First-principles data

film of Mo3Ga(100) on Ca2V2O7(100) / r2SCAN+rVV10 (remark: this method failed a lab check: work of separation) / ideal work of separation 1.70 J/m2
MnIr2 (space group Cm, no. 8) / r²SCAN / D(EF) with spin-orbit interaction 0.67 per eV per atom / cohesion energy calculated with SO coupling 5.62 eV atom⁻¹
C10H5F4MnO2 (space group P-1) / r2SCAN+rVV10 / Pugh's ratio B/G 2.71 / vl 3.06 km s⁻¹ / shear-wave speed cs 1.52 km s⁻¹ / mean sound speed 1.71 km s⁻¹ / θ_Debye 231 K / minimum lattice thermal conductivity 0.70 W m-1 K-1
La4RuCu3 (space group P4/mmm, no. 123) / r²SCAN / electronic density of states at the Fermi level N(EF) 0.76 per eV per atom
Cu2VO3(AsO4) (space group Cm, no. 8) / r²SCAN / elastic stiffness constant C46 19.1 GPa
V(SO4)2 (space group C2/m, no. 12) / r2SCAN+U+rVV10 shifted to the HSE06 gap / n∞ 1.89 / electronic contribution to the dielectric constant 3.57 / RI at 589 nm 1.97 / birefringence in the long-wavelength limit 0.382 / Δn at 589 nm 0.472 / Abbe number Vd 12
YAlBr6 (space group C2/c, no. 15) / an estimate of Ce³⁺'s light (PBEsol ΔSCF and a learned potential's force constants) / predicted Stokes shift ΔS of the Ce³⁺ activator 0.15 eV / est. emission FWHM per band (Ce³⁺ doublet, 300 K) 148 meV
TaFe2Ru (space group F-43m, no. 216) / r²SCAN / D(EF) with spin-orbit interaction 0.28 per eV per atom / cohesion energy calculated with SO coupling 5.86 eV atom⁻¹
BaCa5Te6 (space group C2/m, no. 12), N dopant on a Te site (N(Te)), 8j site at (0.24, 0.33, 0.74) / HSE06 / trap level Et − Ev (2+/+) 0.26 eV / trap depth Ec − Et (2+/+) 2.00 eV / trap level Et − Ev (+/-) 0.62 eV / trap depth Ec − Et (+/-) 1.64 eV
CaPd2GeSi (space group P4/nmm) / HISS / calculated electronic band gap 0.00 eV
Ba3FeGe5O14 (space group C2) / r2SCAN+U / EFG Vzz (Fe) 18.0 ×10²¹ V/m² / (Vxx − Vyy)/Vzz at the Fe site 0.05
La2TiPdAs2O2 (space group P-4m2, no. 115) / r²SCAN / first-neighbor distance r(La–O) 2.38 Å / first-neighbor distance r(Pd–As) 2.54 Å / first-neighbor distance r(Ti–As) 2.54 Å
alpha-EuB2O4 / r²SCAN / atomic volume 12.2 Å3/atom [experiment: volume = 12.34 Å³/atom (diffraction)]
C12H15Br3 (space group P-1, no. 2) / r2SCAN+rVV10 / me* at 13° from [1−11] 2.0 m_e / me* at 20° from [110] 3.1 m_e / electron effective mass at 15° from c* 5.0 m_e
ilmenite-type MgGeO3 (space group R-3) / r²SCAN / in-plane (ab) electron effective mass 0.35 m_e / electron effective mass along c 0.40 m_e
MgPbSn2Te4 (space group P2/m, no. 10), (001) biaxial strain, ε∥ = +4.5%, ε⊥ = 0 / PBEsol (remark: without LO-TO splitting) / highest Γ-point phonon frequency 142 cm-1
Cu2Sc2O5 (space group P21/m, no. 11) / r2SCAN+U / calculated density 4.67 g/cm^3 / E_compound − E_competing phases 77 meV atom⁻¹
AcOBr (space group P4/nmm, no. 129), 300 K / r²SCAN / cubic anharmonicity of the forces at classical thermal amplitudes as a percentage of the harmonic term 14 / % of heat-carrying phonon scattering from 4ph processes 12 / wave-like tunneling share of κL in percent 2
Ni2CuSn (space group Pmmn, no. 59) / r²SCAN / Ni 3d contribution to N(EF) in states per eV per Ni atom 0.63 / Cu 3d contribution to N(EF) in states per eV per Cu atom 0.12 / Sn 5s contribution to N(EF) in states per eV per Sn atom 0.053 / Sn 5p contribution to N(EF) in states per eV per Sn atom 0.38
Al8P5Bi2As (space group Pm, no. 6) / GW (G0W0@r2SCAN) / calculated electronic band gap 0.74 eV
1H-CaAlSi / r²SCAN / interband imaginary permittivity ε″ at 3 eV 9.6 / interband imaginary permittivity ε″ at 5 eV 6.8
amorphous La2Hf2O7, interstitial Ag, mean over sites, Fermi level at the valence band's top, against fcc Ag / r²SCAN (remark: the same calculation in HSE06 failed its lab check; a learned potential made the glass) / formation energy of the defect with charge +2 -0.51 eV / formation energy of the defect with charge +1 -0.21 eV / formation energy of the defect with charge 0 3.12 eV / formation energy of the defect with charge -1 5.86 eV
Nb2Ta3 (space group C2/m, no. 12) / r²SCAN / atomic volume 18.0 Å3/atom
Y3IrPtIn3 (space group P-6, no. 174) / r²SCAN / first-neighbor distance r(Y–Ir) 2.89 Å / first-neighbor distance r(Y–Pt) 2.97 Å / first-neighbor distance r(Ir–In) 3.00 Å